{"formula": "Y2Co5Ni5", "sg": "Pmmm", "case": "Pt incorporated on the Ni sublattice (Pt_Ni) (next to 4 Co and 4 Ni), 1 in 10", "xc": "r2SCAN", "a-axis length [Å]": 4.016, "lattice parameter b [Å]": 4.726, "c [Å]": 8.771, "average bond length at the dopant site (8 nearest neighbors) [Å]": 2.587, "volume change per atom [%]": 1.918}
{"formula": "KBiP4O12", "sg": "P2_1", "xc": "r2SCAN", "conduction-band density-of-states effective mass [m_0]": 5.4, "effective density of states in the conduction band at room temperature [cm⁻³]": 3.2e+20, "energy separation to the next conduction band [eV]": 0.00, "hole effective mass m_p* [m_0]": 4.9, "density of states effective mass of holes [m_0]": 5.8, "hole effective density of states (Nv) at room temperature [cm⁻³]": 3.5e+20}
{"formula": "Nb5W4Mn", "sg": "P4/mmm", "xc": "r2SCAN", "modulus of rigidity (G) [GPa]": 68.5, "modulus of elasticity [GPa]": 184, "Poisson coefficient": 0.35, "D_calc [g/cc]": 12.6, "incompressibility K [GPa]": 201, "A^U": 0.52}
{"formula": "TiO", "sg": "P-62m", "case": "La substituting for Ti (6-fold site), 1 in 18", "xc": "LDA", "average DOS within approximately ±0.4 eV of the Fermi level [states/eV per atom]": 0.187}
{"formula": "Sr2LaZn6", "sg": "P6/mmm", "xc": "r2SCAN", "volume-normalised absorption cross-section of a small spherical particle in water over 400–700 nm [μm²/μm³]": 43, "volume-normalised absorption cross-section of a small spherical particle in water over 700–1350 nm [μm²/μm³]": 4.6}
{"formula": "BaMgRhSi", "sg": "P4/nmm", "xc": "r2SCAN", "d_NN(Rh–Si) [Å]": 2.37, "shortest Mg–Mg bond length [Å]": 2.91, "d_NN(Ba–Si) [Å]": 3.41}
{"formula": "Tl2OsBr4Cl2", "sg": "C2/m", "xc": "r²SCAN+rVV10", "energy above the convex hull [meV atom⁻¹]": 0.0, "cohesive energy (E_coh) [eV atom⁻¹]": 3.17, "D_calc [g/cc]": 6.54, "spin-orbit-corrected formation energy per atom [eV atom⁻¹]": -0.708}
{"formula": "Tl2CaSnO6", "sg": "R3", "xc": "r2SCAN", "electric field gradient V_zz at Ca [×10²¹ V/m²]": 1.13, "EFG asymmetry parameter η at the Ca site": 0.00, "abs(C_Q) for Ca [MHz]": 1.11, "highest-frequency Ca NQR line [MHz]": 0.239, "electric field gradient V_zz at Sn [×10²¹ V/m²]": 1.09, "EFG asymmetry parameter η at the Sn site": 0.00}
{"formula": "GaGeI", "sg": "Cmcm", "xc": "r²SCAN+rVV10", "enthalpy of formation [eV atom⁻¹]": -0.3}
{"formula": "β-magnesium pyrovanadate", "case": "-1% biaxial strain in the (010) plane", "xc": "DD-r²SCANH", "theoretical minimum direct energy gap [eV]": 5.487}
{"formula": "LiMgHgF6", "sg": "C2/c", "xc": "r2SCAN", "m_h* at 2° from [10−1] [m_0]": 3.0, "b-axis hole mass m_h,b [m_0]": 4.4, "hole effective mass at 30 degrees from the direction perpendicular to the bc plane [m_0]": 13}
{"formula": "alpha-zinc metaphosphate", "sg": "C2/c", "case": "Zn interstitial (Zn_i)", "xc": "r²SCAN with HSE06 band edges", "remark": "further charges may be stable", "emission FWHM at room temperature for hole capture in charge state +1 [eV]": 0.83}
{"formula": "MgNi2In4", "sg": "R-3m", "xc": "r2SCAN", "d_NN(Ni–In) [Å]": 2.63, "d_NN(Mg–Ni) [Å]": 2.65}
{"formula": "VCoRhCu", "sg": "F-43m", "xc": "r²SCAN with spin–orbit coupling", "Co orbital magnetic moment (spin quantization axis along b) [Bohr magnetons]": 0.049, "Co orbital magnetic moment (spin quantization axis along a) [Bohr magnetons]": 0.047}
{"formula": "C5H12MnN2O9", "sg": "P-1", "xc": "r²SCAN+U+rVV10", "C 2p orbital occupancy per atom": 2.2, "VBM-referenced center of mass of the occupied C 2p partial DOS [eV]": -5.87, "O 2p orbital occupancy per atom": 4.9, "VBM-referenced center of mass of the occupied O 2p partial DOS [eV]": -4.55}
{"formula": "Eu3MnO6", "sg": "R-3", "xc": "r²SCAN+U", "mean Eu Bader volume [Å³]": 16.4, "mean Mn Bader volume [Å³]": 7.0, "mean O Bader volume [Å³]": 14.3}
{"formula": "Nb", "sg": "Im-3m", "experimental value": "volume 18.56 Å³/atom (diffraction)", "xc": "PET-OMAD-S (machine-learned potential)", "volume per atom [Å^3/atom]": 18}
{"formula": "Na3Zn2RhO6", "sg": "C2/m", "xc": "r2SCAN", "magnetic moment [μB per atom]": 0.0}
{"formula": "melt-quenched amorphous Ga0.62Zn0.38O1.31", "xc": "r²SCAN+rVV10", "remark": "a learned potential made the glass", "average Ga Born effective charge Z* [e]": 2.87, "average O Born effective charge Z* [e]": -1.97, "average Zn Born effective charge Z* [e]": 2.11}
{"formula": "HfPtCu2", "sg": "P4/mmm", "xc": "PBEsol", "bulk modulus K [GPa]": 174}
{"formula": "LiCrBr4", "sg": "P2/m", "xc": "HSE06", "theoretical electronic band gap [eV]": 2.5}
{"formula": "bismuth disulfide", "sg": "P2_1", "case": "electron transport", "xc": "HSE06 with spin–orbit coupling", "Seebeck coefficient S at T = 600 K and doping concentration 1e+18 cm⁻³ [μV/K]": -491, "Seebeck coefficient S at T = 600 K and doping concentration 1e+19 cm⁻³ [μV/K]": -298, "Seebeck coefficient S at T = 600 K and doping concentration 1e+20 cm⁻³ [μV/K]": -141, "Seebeck coefficient S at T = 600 K and doping concentration 1e+21 cm⁻³ [μV/K]": -65}
{"formula": "NaLa2PaN4", "sg": "Fmm2", "xc": "r2SCAN", "theoretical electronic band gap [eV]": 0.7}
{"formula": "MgCdSe2", "sg": "R-3m", "case": "(11-20) surface, 5.9 Å film", "xc": "LAK", "work function φ [eV]": 4.8}